r2SCAN run on Ta3Ru2Pt (Pmma) finished: E_hull = 96 meV atom⁻¹, crystal binding energy relative to isolated atoms = 7.44 eV atom⁻¹, DOS at E_F = 0.73 per eV per atom, γ_band = 10.26 mJ/(mol K²), ρ_calc = 16.26 g cm⁻³, E_form (SOC) = -0.427 eV atom⁻¹
r²SCAN+U run on rutile chromium dioxide (CrO2) (P4_2/mnm) finished: E_hull = 0.0 meV atom⁻¹, DOS at E_F = 0.14 per eV per atom, γ_band = 0.96 mJ/(mol K²), ρ_calc = 4.90 g cm⁻³ [measured: Sommerfeld coefficient 2.499 mJ/(mol K²) (fit including T^3/2 magnon term, specific heat), density 4.89 g/cm³ (rutile, X-ray density)]
r²SCAN+rVV10 run on La3SbPN (P2_1/m) finished: E_hull = 108 meV atom⁻¹, crystal binding energy relative to isolated atoms = 5.54 eV atom⁻¹, DOS at E_F = 0.014 per eV per atom, γ_band = 0.18 mJ/(mol K²), ρ_calc = 5.35 g cm⁻³, E_form (SOC) = -1.573 eV atom⁻¹
r2SCAN run on YPd3In2 (Pnma) finished: E_hull = 0.0 meV atom⁻¹, crystal binding energy relative to isolated atoms = 4.33 eV atom⁻¹, DOS at E_F = 0.36 per eV per atom, γ_band = 5.10 mJ/(mol K²), ρ_calc = 9.25 g cm⁻³
r2SCAN run on LaAu4Zn2Al (R-3m) finished: E_hull = 69 meV atom⁻¹, crystal binding energy relative to isolated atoms = 3.53 eV atom⁻¹, DOS at E_F = 0.32 per eV per atom, γ_band = 6.08 mJ/(mol K²), ρ_calc = 11.73 g cm⁻³, E_form (SOC) = -0.530 eV atom⁻¹
r2SCAN run on ScMo2B2 (P4/mbm) finished: E_hull = 82 meV atom⁻¹, crystal binding energy relative to isolated atoms = 5.99 eV atom⁻¹, DOS at E_F = 0.34 per eV per atom, γ_band = 4.00 mJ/(mol K²), ρ_calc = 7.22 g cm⁻³
r2SCAN run on Y2AuGe (P2_1/m) finished: E_hull = 29 meV atom⁻¹, crystal binding energy relative to isolated atoms = 4.85 eV atom⁻¹, DOS at E_F = 0.70 per eV per atom, γ_band = 6.64 mJ/(mol K²), ρ_calc = 7.82 g cm⁻³, E_form (SOC) = -0.982 eV atom⁻¹
r2SCAN run on Y4UP5 (Immm) finished: E_hull = 2 meV atom⁻¹, crystal binding energy relative to isolated atoms = 5.66 eV atom⁻¹, DOS at E_F = 0.18 per eV per atom, γ_band = 4.2 mJ/(mol K²), ρ_calc = 5.43 g cm⁻³, E_form (SOC) = -1.774 eV atom⁻¹
r2SCAN run on Hf6P2N (C2/m) finished: E_hull = 19 meV atom⁻¹, crystal binding energy relative to isolated atoms = 6.70 eV atom⁻¹, DOS at E_F = 0.43 per eV per atom, γ_band = 9.09 mJ/(mol K²), ρ_calc = 12.45 g cm⁻³, E_form (SOC) = -1.181 eV atom⁻¹
r2SCAN run on Mg2CrH6 (Fm-3m) finished: E_hull = 55 meV atom⁻¹, crystal binding energy relative to isolated atoms = 2.46 eV atom⁻¹, DOS at E_F = 0.18 per eV per atom, γ_band = 3.78 mJ/(mol K²), ρ_calc = 2.45 g cm⁻³
r2SCAN run on ScVPd6 (P4/mmm) finished: E_hull = 0.0 meV atom⁻¹, crystal binding energy relative to isolated atoms = 4.74 eV atom⁻¹, DOS at E_F = 0.50 per eV per atom, γ_band = 9.44 mJ/(mol K²), ρ_calc = 10.1 g cm⁻³
r2SCAN run on LaMnNi4 (P-6m2) finished: E_hull = 47 meV atom⁻¹, crystal binding energy relative to isolated atoms = 4.52 eV atom⁻¹, DOS at E_F = 0.75 per eV per atom, γ_band = 10.56 mJ/(mol K²), ρ_calc = 8.06 g cm⁻³
r2SCAN run on ZnMnZrS4 (Imma) finished: E_hull = 52 meV atom⁻¹, crystal binding energy relative to isolated atoms = 4.49 eV atom⁻¹, DOS at E_F = 0.06 per eV per atom, γ_band = 1.05 mJ/(mol K²), ρ_calc = 3.94 g cm⁻³
r2SCAN run on Ca4Pd3Pt (P4/mmm) finished: E_hull = 14 meV atom⁻¹, crystal binding energy relative to isolated atoms = 4.03 eV atom⁻¹, DOS at E_F = 0.30 per eV per atom, γ_band = 5.60 mJ/(mol K²), ρ_calc = 6.58 g cm⁻³, E_form (SOC) = -0.719 eV atom⁻¹
r2SCAN run on SrIr6In6 (Immm) finished: E_hull = 46 meV atom⁻¹, crystal binding energy relative to isolated atoms = 4.78 eV atom⁻¹, DOS at E_F = 0.73 per eV per atom, γ_band = 22.4 mJ/(mol K²), ρ_calc = 13.13 g cm⁻³, E_form (SOC) = -0.249 eV atom⁻¹
r2SCAN run on Ca3MgAl8 (R3m) finished: E_hull = 8 meV atom⁻¹, crystal binding energy relative to isolated atoms = 3.33 eV atom⁻¹, DOS at E_F = 0.43 per eV per atom, γ_band = 12.1 mJ/(mol K²), ρ_calc = 2.43 g cm⁻³
r2SCAN run on Ba4Nb3O12 (P63mc) finished: E_hull = 84 meV atom⁻¹, crystal binding energy relative to isolated atoms = 6.28 eV atom⁻¹, DOS at E_F = 0.34 per eV per atom, γ_band = 15.4 mJ/(mol K²), ρ_calc = 5.99 g cm⁻³
r2SCAN run on neptunium dodecaboride (NpB12) (Fm-3m) finished: E_hull = 0.0 meV atom⁻¹, crystal binding energy relative to isolated atoms = 6.31 eV atom⁻¹, DOS at E_F = 0.28 per eV per atom, γ_band = 8.7 mJ/(mol K²), ρ_calc = 5.81 g cm⁻³, E_form (SOC) = -0.263 eV atom⁻¹
r²SCAN+U+rVV10 run on Tl3Co2Cl8 (C2/m) finished: E_hull = 105 meV atom⁻¹, DOS at E_F = 0.37 per eV per atom, γ_band = 11.4 mJ/(mol K²), ρ_calc = 4.69 g cm⁻³, E_form (SOC) = -0.941 eV atom⁻¹
r2SCAN run on Mg4PtAu (R-3m) finished: E_hull = 76 meV atom⁻¹, crystal binding energy relative to isolated atoms = 3.21 eV atom⁻¹, DOS at E_F = 0.33 per eV per atom, γ_band = 4.74 mJ/(mol K²), ρ_calc = 6.45 g cm⁻³, E_form (SOC) = -0.545 eV atom⁻¹
r2SCAN run on Sc7InS5 (Cmcm) finished: E_hull = 6 meV atom⁻¹, crystal binding energy relative to isolated atoms = 5.23 eV atom⁻¹, DOS at E_F = 0.61 per eV per atom, γ_band = 18.7 mJ/(mol K²), ρ_calc = 3.93 g cm⁻³
r²SCAN+rVV10 run on Zr2GeAsTe2 (P-4m2) finished: E_hull = 16 meV atom⁻¹, crystal binding energy relative to isolated atoms = 4.99 eV atom⁻¹, DOS at E_F = 0.25 per eV per atom, γ_band = 3.54 mJ/(mol K²), ρ_calc = 6.84 g cm⁻³, E_form (SOC) = -0.974 eV atom⁻¹
r2SCAN run on Mg2Ni3Al9 (C2/c) finished: E_hull = 15 meV atom⁻¹, crystal binding energy relative to isolated atoms = 3.89 eV atom⁻¹, DOS at E_F = 0.21 per eV per atom, γ_band = 6.9 mJ/(mol K²), ρ_calc = 3.72 g cm⁻³
r2SCAN run on Sc3RuIr2Ge3 (Amm2) finished: E_hull = 6 meV atom⁻¹, crystal binding energy relative to isolated atoms = 5.89 eV atom⁻¹, DOS at E_F = 0.34 per eV per atom, γ_band = 7.20 mJ/(mol K²), ρ_calc = 9.47 g cm⁻³, E_form (SOC) = -0.960 eV atom⁻¹
r²SCAN+rVV10 run on La3GeTe2 (C2/c) finished: E_hull = 13 meV atom⁻¹, crystal binding energy relative to isolated atoms = 5.27 eV atom⁻¹, DOS at E_F = 0.36 per eV per atom, γ_band = 5.10 mJ/(mol K²), ρ_calc = 6.27 g cm⁻³, E_form (SOC) = -1.642 eV atom⁻¹
r2SCAN run on Ti3Nb (Pmmn) finished: E_hull = 70 meV atom⁻¹, crystal binding energy relative to isolated atoms = 5.05 eV atom⁻¹, DOS at E_F = 1.14 per eV per atom, γ_band = 10.80 mJ/(mol K²), ρ_calc = 5.63 g cm⁻³ [measured: Ti0.75Nb0.25 (alloy): Sommerfeld coefficient 8.4 mJ/(mol K²) (low-temperature specific heat)]
r2SCAN run on V6Cr5Al (Immm) finished: E_hull = 66 meV atom⁻¹, crystal binding energy relative to isolated atoms = 4.11 eV atom⁻¹, DOS at E_F = 0.90 per eV per atom, γ_band = 25.6 mJ/(mol K²), ρ_calc = 6.35 g cm⁻³
r2SCAN run on Ca3Pd7Zn2 (R-3m) finished: E_hull = 0.0 meV atom⁻¹, crystal binding energy relative to isolated atoms = 3.85 eV atom⁻¹, DOS at E_F = 0.36 per eV per atom, γ_band = 10.1 mJ/(mol K²), ρ_calc = 7.57 g cm⁻³
r2SCAN run on YbNi4P2 (P4_2/mnm) finished: E_hull = 0.0 meV atom⁻¹, crystal binding energy relative to isolated atoms = 4.73 eV atom⁻¹, DOS at E_F = 0.82 per eV per atom, γ_band = 13.58 mJ/(mol K²), ρ_calc = 8.89 g cm⁻³, E_form (SOC) = -0.828 eV atom⁻¹ [measured: Sommerfeld coefficient 2002 mJ/(mol K²) (roughly, well below the Curie temperature, from the heat capacity, on a polycrystal)]
r2SCAN run on SrAg6Zn6 (Immm) finished: E_hull = 15 meV atom⁻¹, crystal binding energy relative to isolated atoms = 2.28 eV atom⁻¹, DOS at E_F = 0.32 per eV per atom, γ_band = 9.8 mJ/(mol K²), ρ_calc = 8.37 g cm⁻³
r2SCAN run on Pd3Te4 (C2/m) finished: E_hull = 12 meV atom⁻¹, crystal binding energy relative to isolated atoms = 3.40 eV atom⁻¹, DOS at E_F = 0.44 per eV per atom, γ_band = 7.21 mJ/(mol K²), ρ_calc = 8.33 g cm⁻³, E_form (SOC) = -0.338 eV atom⁻¹
r2SCAN run on BaRhCu2 (R3m) finished: E_hull = 0.0 meV atom⁻¹, crystal binding energy relative to isolated atoms = 3.94 eV atom⁻¹, DOS at E_F = 0.45 per eV per atom, γ_band = 4.20 mJ/(mol K²), ρ_calc = 7.00 g cm⁻³